Computed values

We ran DFT-r2SCAN on EuPS3 (P21/c) (remark: without LO-TO splitting) and found that its top zone-centre optical mode is 601 cm⁻¹.
When Li2AgAuS2 (C2/m, No. 12) is calculated with r2SCANh (remark: without LO-TO splitting), the top zone-centre optical mode is 398 cm⁻¹.
We ran DFT-r2SCAN on Pb2AlTaO6 (Fm-3m, No. 225) (at a pressure of 1.5 GPa) (remark: without LO-TO splitting) and found that its top zone-centre optical mode is 845 cm⁻¹.
When CsCl-type iron monoaluminide is calculated with EAM (force field) (remark: without LO-TO splitting), the top zone-centre optical mode is 268 cm⁻¹.
We ran SevenNet-0 (machine-learned potential) on Pb3ZrTi2O9 (P4/mmm, No. 123) (remark: without LO-TO splitting) and found that its top zone-centre optical mode is 728 cm⁻¹.
We ran DFT-r2SCAN on orthorhombic perovskite LaTmO3 (remark: without LO-TO splitting) and found that its top zone-centre optical mode is 636 cm⁻¹.
We ran SevenNet-l3i5+D3(BJ) (machine-learned potential) on Cd5Mg2Se2Te5 (R3m, No. 160) (remark: without LO-TO splitting) and found that its top zone-centre optical mode is 261 cm⁻¹.
We ran PET-OMAD-S (machine-learned potential) on Mg2HgO3 (Pmmm) (remark: without LO-TO splitting) and found that its top zone-centre optical mode is 547 cm⁻¹.
We ran non-SCC DFTB (tight binding) on 4H-carborundum (+4.5% [0001]/[1-100] shear strain) (remark: without LO-TO splitting) and found that its top zone-centre optical mode is 830 cm⁻¹. In experiments on unstrained SiC (3-layer polytype, F-43m), the highest zone-centre phonon is 795 cm⁻¹ (Raman).
When In2BNP2 (Cm, No. 8) is calculated with SevenNet-l3i5 (machine-learned potential) (remark: without LO-TO splitting), the top zone-centre optical mode is 866 cm⁻¹.
When Cu2Sb (P4/nmm) is calculated with DFT-r2SCAN (remark: without LO-TO splitting), the top zone-centre optical mode is 193 cm⁻¹.
We ran DFT-r2SCAN on NaYP2S6 (P-1, No. 2) (remark: without LO-TO splitting) and found that its top zone-centre optical mode is 623 cm⁻¹.